The ionization energy of Cf is 6.28 eV.

What is the ionization energy of holmium? It is 6.02 eV.